crystal	symmetry	case	functional	remark	result	experiment
CsCaMn₂Br₈	#147	-	r²SCAN+U+rVV10	-	nearest neighbours (Mn–Br) 2.45 Å; nearest neighbours (Ca–Br) 2.87 Å; nearest neighbours (Cs–Br) 3.91 Å	-
C6H8Cl2N2Pd	P2/c	-	HSE06	-	theoretical band gap 3.0 eV	-
BaCoOsO6	P312	-	r²SCAN+U shifted to the HSE06 gap	-	refractive index at long wavelengths 2.45; electronic permittivity 6.02; refractive index at 589 nm 2.83; birefringence at long wavelengths 0.280; birefringence at 589 nm 0.299; onset of direct absorption at 1 per μm 1.93 eV	-
Ga₃AlSeTe₅	#8	Bi_Te (site 2 of 5), site fraction 1/15	LDA	doubtful	net spin moment of the cell 0.000 μB; largest spin moment on one atom 0.000 μB	-
Rb₂FeSe₂O₆	#166	-	r2SCAN	-	largest spin moment on one atom 3.599 μB	-
Cu₂PdGa	#123	-	r2SCAN	-	reflectance (450 nm) 57 %; reflectance (550 nm) 56 %; reflectance (633 nm) 58 %; reflectance (650 nm) 59 %	-
YPuO4	P4/mmm	-	r2SCAN	-	hole mass (in the ab plane) 3.9 m_e; hole mass (along c) 2.2 m_e	-
Sc8Se	P-62m	-	r2SCAN	-	colour CIELAB (L*) 79; colour CIELAB (a*) -4; colour CIELAB (b*) 6; colour CIELAB (C*) 8	-
LiScSi₂O₆	#15	-	r2SCAN	-	bulk modulus 112 GPa	bulk modulus 111 GPa (clinopyroxene HT-C2/c)
HgS₂O₆F₂	#147	-	r²SCAN+rVV10	-	nearest neighbours (S–O) 1.45 Å; nearest neighbours (S–F) 1.56 Å; nearest neighbours (Hg–O) 2.34 Å	-
MgZn₂WN₄	#121	-	r2SCAN	-	nearest neighbours (W–N) 1.87 Å; nearest neighbours (Zn–N) 2.04 Å; nearest neighbours (Mg–N) 2.09 Å	-
Ca₂Si	#194	-	r2SCAN	-	mean Bader charge (Ca) 1.28 e; mean Bader charge (Si) -2.55 e	-
ErRu2Ge2	I4/mmm	-	r2SCAN	-	states at the Fermi level 0.43 per eV per atom	-
CrTe₅	#10	-	r²SCAN+rVV10	-	density 6.54 g/cm³	-
Sr₂HfPt₄Ga₃	#115	-	r2SCAN	-	colour CIELAB (L*) 75; colour CIELAB (a*) 6; colour CIELAB (b*) 2; colour CIELAB (C*) 6	-
Ba₂WO₅	#62	biaxially strained by +1.5% in the (001) plane	HSE12s	-	theoretical band gap 4.5 eV	unstrained Ba2WO5 (Pnma): band gap 3.9 eV (powder, UV-vis diffuse reflectance)
La4Ga2O9	P21/c	-	r2SCAN	-	highest mode slope 7.3 cm-1/GPa; highest mode Gruneisen parameter 1.10; least Gruneisen parameter of modes from 50 cm-1 -0.7; bulk modulus 115 GPa	-
SrAs₂O₆	#162	ion: Mn2+, site: Sr	a hybrid's calculation of manganese's light (HSE06 ΔSCF on r²SCAN+U's structure, scaled to measurement)	-	energy of Mn²⁺'s emission 2.55 eV	-
NaDyS2	R-3m	-	the study of doping limits (r²SCAN+rVV10, against HSE06's band edges)	-	p-type doping limit above the valence-band top 0.57 eV; n-type doping limit below the conduction-band bottom -0.39 eV; higher doping limit 0.57 eV	-
AgVI3	R-3	-	r²SCAN+U+rVV10 shifted to the HSE06 gap	-	refractive index at 589 nm (across c) 2.34; refractive index at 589 nm (along c) 2.19	-
IrNi4CuAl4	Cm	-1.5% biaxial strain in the (100) plane	PBEsol	-	volume 12 Å³ per atom	-
Si2N2O	Cmc21	Al on Si's site next to C on N's site	r2SCAN	-	metastable transition level above valence band (+1/0) -0.19 eV	-
hexagonal Al₄SiC₄	-	(112̄0) face, Al₄SiC₄-terminated, with Al₄SiC₄ beneath, from the bulk band edges	HSE06	-	surface electron affinity 3.1 eV	-
La₃Ir₂	#148	-	PBEsol	-	shear modulus 17 GPa; Young's modulus 48 GPa	-